1. Ca4PtGa3 (Pmm2): r²SCAN second-order elastic constant C11 46.7 GPa, second-order elastic constant C12 34.0 GPa, second-order elastic constant C13 35.1 GPa, second-order elastic constant C22 93.6 GPa, second-order elastic constant C23 26.9 GPa, second-order elastic constant C33 71.5 GPa
2. Ba3HfSn2O9 (barium hafnium tin oxide) (P-3m1, no. 164), n-type conduction: HSE06 + spin-orbit coupling Seebeck coefficient at room temperature and a carrier concentration of 1e+18 cm⁻³ -344 μV K⁻¹, Seebeck coefficient at room temperature and a carrier concentration of 1e+19 cm⁻³ -161 μV K⁻¹, Seebeck coefficient at room temperature and a carrier concentration of 1e+20 cm⁻³ -45 μV K⁻¹
3. Zr2(AsO4)2(SO4) (Cc, no. 9): HSE calculated minimum vertical gap between the valence and conduction bands 6.51 eV, calculated Eg (with SOC) 6.48 eV
4. Li4GeO4 (Cmcm), Fe on Li's site, site 8g at 0.15 0.27 0.25: r2SCAN with HSE06 band edges (-/2-) thermodynamic transition level above the valence band edge 5.94 eV
5. Li3Mn3CrO8 (lithium manganese chromium oxide) (C2/m, no. 12): r2SCAN+U NN Mn–O separation 1.90 Å, NN Cr–O separation 1.97 Å, NN Li–O separation 2.04 Å
6. NbV4B6 (niobium vanadium boride) (Cmmm, no. 65): r²SCAN second-order elastic constant C11 645 GPa, second-order elastic constant C12 94.0 GPa, second-order elastic constant C13 152 GPa, second-order elastic constant C22 648 GPa, second-order elastic constant C23 151 GPa, second-order elastic constant C33 518 GPa
7. NaNiH3 (sodium nickel hydride) (Pm-3m, no. 221): r²SCAN bulk modulus B0 78 GPa; vs measured: bulk modulus = 69.9 GPa (powder, 295 K, in situ synchrotron XRD on decompression)
8. Mg4RuPtGe2 (magnesium ruthenium platinum germanide) (P-6m2, no. 187): r²SCAN (remark: metallic, and in good metals electrons carry most of the heat) ratio of bulk to shear moduli (K/G) 1.72, speed of longitudinal sound waves 5.26 km/s, speed of sound (transverse waves) 3.01 km/s, vm 3.34 km/s, Debye temperature TD 383 K, κph,min 0.93 W/mK
9. Hf-Au-Al compound HfAuAl (F-43m, no. 216): r²SCAN (remark: signs depend on the cell's orientation) ionic Pockels tensor component r41^ion -0.29 pm/V
10. PbGd8O13 (C2/m): r²SCAN (remark: the magnetic order is undecided) maximum local magnetic moment 6.85 μ_B, μ0M 0.17 T, energy gain of the FM state over the most stable alternative spin configuration -4 meV per magnetic atom
11. C5N4 (I-4): r²SCAN density 3.59 g/cc, signed distance to the hull of all other phases (positive above) 418 meV/atom, cohesive energy 5.95 eV per atom
12. La-Ru-Sn compound La6RuSn2 (P-62m, no. 189): r²SCAN magnetic moment on the ruthenium atom 0.05 μ_B, magnetic moment on the tin atom -0.03 μ_B
13. Ni8Sn (I4/mmm), +3% biaxial strain in the (001) plane, other dimensions held: GGA-PBEsol (remark: without LO-TO splitting) highest Γ-point phonon frequency 244 cm^-1
14. Ca2EuLa3Zn3In3 (Imm2, no. 44): PET-OMat-S (machine-learned potential) bulk modulus B0 39 GPa
15. AuAlTe (gold aluminum telluride) (C2/m, no. 12): r2SCAN+rVV10 average volume per atom 24.3 Å³ per atom
16. Bi2O2Se (I4/mmm, no. 139), +1.5% uniaxial deformation along [100], cell otherwise fixed: LAK orientationally averaged effective hole mass (harmonic average) 0.568 m₀, strain energy per atom 1.917 meV/atom, uniaxial stress (+ tensile, − compressive) 2.269 GPa; vs measured: unstrained Bi2O2Se (I4/mmm): hole mass = 0.3 m_e (single crystal, transverse, ARPES)
17. ordered BaZn2Ge1.5Si0.5 (P-4m2, no. 115): r²SCAN intraband plasma frequency 4.75 eV, RMS Fermi velocity 8.61 ×10⁵ m/s, ρ0 × λ 21.1 ×10⁻¹⁶ Ω m², min. plasma freq. 2.00 eV, ωp,max 5.64 eV, resistivity scaling figure of merit ρλ for the best axis 15.6 ×10⁻¹⁶ Ω m²
18. CrSeBr (F-43m): r2SCAN+rVV10 maximum local magnetic moment 2.96 μ_B, μ0M 0.00 T, energy gain of the FM state over the most stable alternative spin configuration -3 meV per magnetic atom
19. La5Cu5O13 (lanthanum copper oxide) (P4/m, no. 83): r²SCAN magnetization M 0.00 μB/atom
20. IrH2Cl6 (C2/c, no. 15): r2SCAN+rVV10 hull distance 21 meV/atom, cohesive energy 2.86 eV per atom, density 3.51 g/cc, formation enthalpy with spin-orbit coupling -0.637 eV per atom, spin-orbit-corrected cohesive energy E_coh 2.77 eV per atom
21. rhombohedral ZnSnF6 (01-12) covered by cubic GaP (110): r2SCAN+rVV10 separation work 0.667 J m⁻², minimum distance across the interface d_min 1.98 Å, interface dipole barrier -1.55 eV
22. MoF3 (molybdenum fluoride) (R-3c, no. 167): GW (G₀W₀@r2SCAN) calculated minimum vertical gap between the valence and conduction bands 5.11 eV, calculated Eg (with SOC) 4.86 eV, quasi-particle pole strength at the valence band top 0.76, renormalisation factor Z at the conduction-band minimum 0.77
23. Ba2Sc2(B2O5)(BO3)2 (C2/c, no. 15), Si replacing B, Wyckoff position 8f (0.05, 0.33, 0.91), at the chemical potential limit most favorable to the defect: r2SCAN with HSE06 band edges (remark: further charges may be stable) E_f(q = +1, EF = E_VBM) -2.23 eV
24. CH4CsN3 (Pnma, no. 62): r2SCAN+rVV10 average phonon frequency of the Cs atoms 65 cm^-1, average phonon frequency of the C atoms 952 cm^-1, average phonon frequency of the N atoms 574 cm^-1, average phonon frequency of the H atoms 1720 cm^-1
25. ordered V3W0.5Mo1.5 (P21/m, no. 11): r²SCAN magnetic moment on the tungsten atom -0.04 μ_B
26. YPt5As (yttrium platinum arsenide) (P4/mmm, no. 123), P replacing As, substituted fraction x = 1/4: r2SCAN+SOC near-Fermi-level density of states (DOS, window half-width ≈ 0.4 eV) 0.255 states/eV per atom
27. Cd-Ir-Ag compound Cd3Ir2Ag (P4/mmm, no. 123): MS-PBEl near-Fermi-level density of states (DOS, window half-width ≈ 0.2 eV) 0.386 states/eV per atom
28. La-Ni-Cu compound La4Ni5Cu2 (P2/m, no. 10): r²SCAN second-order elastic constant C11 113 GPa, second-order elastic constant C12 48.8 GPa, second-order elastic constant C13 57.6 GPa, second-order elastic constant C22 117 GPa, second-order elastic constant C23 55.6 GPa, second-order elastic constant C33 91.0 GPa
29. ordered In0.5Ga0.5At3 (C2, no. 5): rVV10 ω_max(Γ) of the simulation cell 142.4 cm^-1, enthalpy of mixing ΔH_mix from the C2/m end members InAt3 and GaAt3 3.251 meV/atom
30. AgAuF4 (silver gold fluoride) (I4/mcm, no. 140): r²SCAN second-order elastic constant C11 63.9 GPa, second-order elastic constant C12 41.5 GPa, second-order elastic constant C13 46.1 GPa, second-order elastic constant C33 79.7 GPa, second-order elastic constant C44 17.8 GPa, second-order elastic constant C66 19.2 GPa
31. LiNbO3-type ZnSnO3 (R3c, no. 161): r2SCAN+rVV10 shear modulus 85 GPa, Young's modulus of elasticity 224 GPa
32. TlPaGeO5 (C2/c): r²SCAN average volume per atom 16.8 Å³ per atom